Computed values

At the PBEsol level, RhIrMo2 (P4/mmm) shows a lowest optical phonon at the zone centre (negative if imaginary) of 121.6 cm⁻¹.

According to PBE0, CdSrBaP2 (Cmc2_1) (on the lattice of BaSrZnP2) has a lowest optical phonon at the zone centre (negative if imaginary) of 72.37 cm⁻¹.

At the r2SCAN level, Cu2Ga2SO3 (Cm) shows a lowest optical phonon at the zone centre (negative if imaginary) of 70.60 cm⁻¹.

According to MACE-MPA-0 (machine-learned potential), C15 Cr2Ti (+3% biaxial strain in the (001) plane) has a lowest optical phonon at the zone centre (negative if imaginary) of 169.9 cm⁻¹.

At the HSE06 level, Co4PtAl5 (P4/mmm) (+1.12% shear strain between [110] and [001]) shows a lowest optical phonon at the zone centre (negative if imaginary) of 57.06 cm⁻¹.

According to PBEsol, beta-MoB (Cmcm) (+1.6% biaxial strain in the (001) plane) has a lowest optical phonon at the zone centre (negative if imaginary) of 182.3 cm⁻¹.

At the r2SCAN level, Al2AuAgO4 (P-6m2) shows a lowest optical phonon at the zone centre (negative if imaginary) of 58.12 cm⁻¹, a mean lattice thermal conductivity at 300 K of 36.66 W/(m K), a lattice thermal conductivity across the c axis at 300 K of 41.98 W/(m K), a lattice thermal conductivity along the c axis at 300 K of 26.01 W/(m K) and a mean lattice thermal conductivity at 300 K with a single isotope of each element of 36.90 W/(m K).

At the PBEsol level, TiNb5 (C2/m) shows a lowest optical phonon at the zone centre (negative if imaginary) of 111.2 cm⁻¹.

At the PBEsol level, Ga3InP3Sb (P3m1) shows a lowest optical phonon at the zone centre (negative if imaginary) of 40.65 cm⁻¹.

According to CHGNet 0.3.0+D3(BJ) (machine-learned potential), LiHgBr3 (C2/m) (+1% biaxial strain in the (001) plane) has a lowest optical phonon at the zone centre (negative if imaginary) of 13.99 cm⁻¹.

According to SevenNet-l3i5 (machine-learned potential), B2NP (R3m) (+0.75% biaxial strain in the (0001) plane) has a lowest optical phonon at the zone centre (negative if imaginary) of 178.6 cm⁻¹.

At the r2SCAN level, NbBaP2O8 (C2/m) (+2.25% uniaxial strain along [100], other dimensions held) shows a lowest optical phonon at the zone centre (negative if imaginary) of 53.94 cm⁻¹.

According to r2SCAN, B2NAs (P-4m2) (at 5 GPa) has a lowest optical phonon at the zone centre (negative if imaginary) of 323.4 cm⁻¹.

At the PET-OMat-S (machine-learned potential) level, VTi2SiC4 (P3m1) (-1% uniaxial strain along [11-20]) shows a lowest optical phonon at the zone centre (negative if imaginary) of 93.20 cm⁻¹.

According to BLYP, LaHfSbO6 (P312) has a lowest optical phonon at the zone centre (negative if imaginary) of 88.20 cm⁻¹.

At the r2SCAN level, Cd2MgS2Te (P3m1) shows a lowest optical phonon at the zone centre (negative if imaginary) of 32.81 cm⁻¹.

At the r2SCAN level, SnAg2MgS4 (I-42m) shows a lowest optical phonon at the zone centre (negative if imaginary) of 47.14 cm⁻¹, a mean lattice thermal conductivity at 300 K of 1.085 W/(m K) and a lattice thermal conductivity along the c axis at 300 K of 0.806 W/(m K).

According to Stillinger-Weber (force field), Zn5HgS3Se3 (P3m1) has a lowest optical phonon at the zone centre (negative if imaginary) of 36.61 cm⁻¹.

At the LDA level, AlRh2Cu (Fm-3m) shows a lowest optical phonon at the zone centre (negative if imaginary) of 186.8 cm⁻¹.

At the vdW-DF-cx level, 2H-molybdenum(IV) telluride (P6_3/mmc) shows a lowest optical phonon at the zone centre (negative if imaginary) of 32.11 cm⁻¹.

According to PET-OMat-S (machine-learned potential), NbMo2Pt2Al6 (Cm) has a lowest optical phonon at the zone centre (negative if imaginary) of 61.71 cm⁻¹.

According to r2SCAN, KCuO2 (Cmcm) has a lowest optical phonon at the zone centre (negative if imaginary) of 88.73 cm⁻¹, a mean lattice thermal conductivity at 300 K of 6.518 W/(m K) and a mean lattice thermal conductivity at 300 K with a single isotope of each element of 6.584 W/(m K).

According to HISS, IrNiCu (I4mm) has a lowest optical phonon at the zone centre (negative if imaginary) of 133.2 cm⁻¹.

When unstrained Zn2MgSe3 (alloy, P63mc) is measured, the thermal conductivity is 2.287 W/(m K) (295 K, photopyroelectric calorimetry). At the PBEsol level, Zn2MgSe3 (I-4m2) (-3% biaxial strain in the (001) plane) shows a lowest optical phonon at the zone centre (negative if imaginary) of 59.03 cm⁻¹, a mean lattice thermal conductivity at 300 K of 11.04 W/(m K), a lattice thermal conductivity across the c axis at 300 K of 12.51 W/(m K) and a mean lattice thermal conductivity at 300 K with a single isotope of each element of 11.49 W/(m K).

At the r2SCAN level, SrZnCdF6 (P312) (-1% biaxial strain in the (0001) plane) shows a lowest optical phonon at the zone centre (negative if imaginary) of 55.45 cm⁻¹, a mean electronic relative permittivity of 2.203, a long-wavelength refractive index (mean over directions) of 1.484 and a birefringence (extraordinary less ordinary index) of -0.033.

At the r2SCAN level, KNaAsH (P3m1) shows a lowest optical phonon at the zone centre (negative if imaginary) of 62.18 cm⁻¹, a mean electronic relative permittivity of 4.627 and a long-wavelength refractive index (mean over directions) of 2.151.

At the PET-OMat-S (machine-learned potential) level, Sn2Zn4CdMg5 (I4/mmm) (+2.4% biaxial strain in the (001) plane) shows a lowest optical phonon at the zone centre (negative if imaginary) of 27.51 cm⁻¹.

At the PET-OMAD-S (machine-learned potential) level, Mg2STe (P3m1) (+2.25% biaxial strain in the (0001) plane, other dimensions held) shows a lowest optical phonon at the zone centre (negative if imaginary) of 61.80 cm⁻¹.

At the SevenNet-l3i5 (machine-learned potential) level, NiScC2 (Amm2) shows a lowest optical phonon at the zone centre (negative if imaginary) of 183.4 cm⁻¹.

According to r2SCAN, Ga2AgLiS4 (I-42m) has a lowest optical phonon at the zone centre (negative if imaginary) of 60.36 cm⁻¹, a mean electronic relative permittivity of 5.333 and a long-wavelength refractive index (mean over directions) of 2.309.

According to r2SCAN, CMo2 (P-3m1) (+0.75% biaxial strain in the (10-10) plane) has a lowest optical phonon at the zone centre (negative if imaginary) of 185.5 cm⁻¹.

At the PET-OMAD-S (machine-learned potential) level, ScZrY2P2 (Immm) (+0.8% biaxial strain in the (001) plane) shows a lowest optical phonon at the zone centre (negative if imaginary) of 131.4 cm⁻¹.